crystal, symmetry, system, method, volume [A^3/atom], experiment
CsTaAs₂O₈, #12, "(010) biaxial strain, ε = +0.5%", PBEsol, 18.2, -
AlCl₃, #167, -, r²SCAN, 20.3, AlCl3 (C2/m): volume = 22.09 Å³/atom (diffraction)
V7Cr, I4/mmm, -, r2SCAN-L, 13.1, -
CsLiAg₄Bi₂, #156, -, r²SCAN, 28.7, -
PbTe, P63/mmc, -1.2% biaxial strain in the (11-20) plane, PBEsol, 33.7, unstrained PbTe (Fm-3m): volume = 33.60 Å³/atom (diffraction)
CeCdBr₆, #12, -, r2SCAN+rVV10, 32.3, -
Rb2LiCrI6, P-3m1, -, r²SCAN, 39.2, -
Ba₃BeZr₆Cl₁₈, #167, -, r2SCAN+rVV10, 25.3, -